DFT results

| Crystal | Symmetry | Case | Functional | Remark | Formation energy [eV per atom] | measured |
|---|---|---|---|---|---|---|
| Ti6Ta2Nb | No. 72 | - | r²SCAN | - | 0.08 | - |
| BiSbSTeSe | Cm | - | LDA | doubtful: it includes the strain energy of another functional's geometry | -0.25 | - |
| MgRhCuIn | Pmmm | - | MACE-MPA-0 (machine-learned potential) | - | -0.31 | - |
| SnHfO4 | Pmmm | - | r2SCAN+D3(BJ)-ATM | - | -2.85 | - |
| Zn2CdHgS3Se | No. 38 | - | MACE-MPA-0 (machine-learned potential) | - | -0.57 | - |
| ScCo2Ga2 | No. 139 | - | HSE06 | doubtful: it includes the strain energy of another functional's geometry | -0.13 | - |
| Sr3Zn4Sn4 | Immm | - | r²SCAN | - | -0.50 | - |
| K2NiF4 | No. 139 | - | r2SCAN+U | - | -2.77 | - |
| AuGa5Te8 | No. 111 | - | r2SCAN+rVV10 | - | -0.34 | - |
| CaAl2Te4 | No. 97 | - | TPSS | doubtful: it includes the strain energy of another functional's geometry | -0.81 | - |
| rock-salt PrAs | - | - | r²SCAN | - | -1.77 | formation enthalpy = -73.4 kcal/mol (NaCl structure) |
| Cr2PtN | No. 59 | - | r²SCAN | - | -0.50 | - |
| tetragonal NbRu | - | - | r2SCAN+rVV10 | - | -0.22 | - |
| CsRb3Pt2H4 | No. 38 | - | r2SCAN+SOC | - | -0.34 | - |
| In3GaAl2N6 | P3m1 | - | SCAN+rVV10 | - | -0.64 | - |
| AgCu2Br4 | I-4 | - | PBEsol | - | -0.41 | - |
| monoclinic ZrO2 | P21/c | - | LDA | - | -3.82 | formation enthalpy = -1100.6 kJ/mol (baddeleyite) |
| La12Ni6Zn | Im-3 | - | r²SCAN | - | -0.23 | - |
| Cr(N2H5)2(SO4)2 | P-1 | - | r2SCAN+rVV10 | - | -0.92 | - |
| V2Pt3Ir3 | P-6m2 | - | HSE06 | doubtful: it includes the strain energy of another functional's geometry | -0.49 | - |
| ordered Ta0.5Nb0.5W | No. 225 | - | rMS-RPBEl | - | -0.08 | - |
| InCr3VTe8 | No. 160 | - | r2SCAN+rVV10 | - | -0.44 | - |
| Be4SeO7 | No. 216 | - | r²SCAN | - | -2.14 | - |
| La2FeGe3 | No. 69 | - | r²SCAN | - | -0.70 | - |
| B5N3Sb2 | No. 44 | - | LDA | - | -0.18 | - |
| YSe2 | Immm | - | PBEsol | - | -1.60 | - |
| In3GaTeSeS2 | No. 6 | (3+3) SL | MS0 | doubtful: it includes the strain energy of another functional's geometry | -0.42 | - |
| Cu3AlS4 | No. 121 | - | r²SCAN | - | -0.63 | - |
| auricupride (Cu3Au) | - | - | r²SCAN | - | -0.04 | formation enthalpy = -29 kJ/mol, or -0.074 eV/atom (320 K) |
| La2Zn2Cu | No. 12 | - | r²SCAN | - | -0.29 | - |
| La12Ru6Bi | No. 204 | - | r²SCAN | - | -0.33 | - |
| Tb(NO3)3 | No. 14 | - | r2SCAN+rVV10 | - | -1.09 | - |